Q: What does r2SCAN+rVV10 give for CuZrSbO5 (space group #160)?
A: The mean atomic volume is 11.5 A^3/atom.

Q: What does LAK give for Bi2O2Se (space group #139)?
A: The mean atomic volume is 19.7 A^3/atom.
Experimentally, Bi2O2Se (I4/mmm) has a volume of 18.49 Å³/atom (diffraction).

Task: estimate the r²SCAN result for ordered Si0.125Ge0.875 (space group #115) (under 4.5 GPa pressure).
Answer: mean atomic volume 21.3 A^3/atom

Q: What does revPBE+D3 give for Ba6BiB3S12 (space group P21/c)?
A: The mean atomic volume is 24.8 A^3/atom.
When Ba6BiB3S12 (P21/c) is measured, the volume is 25.68 Å³/atom (293 K, diffraction).

Q: What does r2SCAN+rVV10 give for Pb3Bi2Te2Se4 (space group R-3m)?
A: The mean atomic volume is 30.8 A^3/atom.

Q: What does r²SCAN give for beta′-AuZn?
A: The mean atomic volume is 15.6 A^3/atom.
Measurements on it find a volume of 16.23 Å³/atom (diffraction).

Task: estimate the PBEsol result for Fe2CoPt2Ni3 (space group Pmmm).
Answer: mean atomic volume 11.9 A^3/atom

Task: estimate the r²SCAN result for ordered Cu2Zn0.5Hg0.5SnSe3Te (space group #8) (uniaxially strained by -3% along [010]).
Answer: mean atomic volume 25.0 A^3/atom

Q: What does r2SCAN+rVV10 give for Li2TlVSe4 (space group #121)?
A: The mean atomic volume is 24.9 A^3/atom.

Task: estimate the r²SCAN result for La3Pt7Cu2 (space group #166).
Answer: mean atomic volume 18.7 A^3/atom

Q: What does r2SCAN+SOC give for Ga4BP4Sb (space group #160)?
A: The mean atomic volume is 20.1 A^3/atom.

Task: estimate the PBEsol result for Co4PtRh3 (space group #160).
Answer: mean atomic volume 12.4 A^3/atom

Q: What does r2SCAN+rVV10 give for a random mixed crystal of CdGe(As0.625P0.375)2 (space group #122)?
A: The mean atomic volume is 23.9 A^3/atom.

Task: estimate the r²SCAN result for CaIn2F8 (space group #12).
Answer: mean atomic volume 14.5 A^3/atom

Q: What does r2SCAN+rVV10 give for Cs2KHTe (space group #123)?
A: The mean atomic volume is 36.9 A^3/atom.

Q: What does r2SCAN+rVV10 give for Au2GaAlSe4 (space group I-4)?
A: The mean atomic volume is 24.0 A^3/atom.

Q: What does r2SCAN+U give for 12R-Rb2LiFeF6?
A: The mean atomic volume is 14.2 A^3/atom.
In experiments on it, the volume is 14.37 Å³/atom (diffraction).

Task: estimate the PET-MAD-S 1.6 (machine-learned potential) result for γ-PbGe4O9 (uniaxially strained by +2.4% along [100]).
Answer: mean atomic volume 12.9 A^3/atom
Experiment gives unstrained PbGe4O9 (C2) a volume of 12.59 Å³/atom (diffraction).

Q: What does PBEsol give for CuAuZnGeS4 (space group I-4)?
A: The mean atomic volume is 19.4 A^3/atom.

Q: What does HSE12s give for PtAl (space group #59)?
A: The mean atomic volume is 14.7 A^3/atom.

Q: What does HSE06 give for AgAlTiS4 (space group C2)?
A: The mean atomic volume is 23.3 A^3/atom.

Task: estimate the r²SCAN result for Au4InSn5 (space group #71).
Answer: mean atomic volume 25.6 A^3/atom

Task: estimate the r2SCAN+rVV10 result for Ba4NiPd (space group #15).
Answer: mean atomic volume 42.5 A^3/atom

Q: What does r²SCAN give for MgInAlO4 (space group #91)?
A: The mean atomic volume is 10.8 A^3/atom.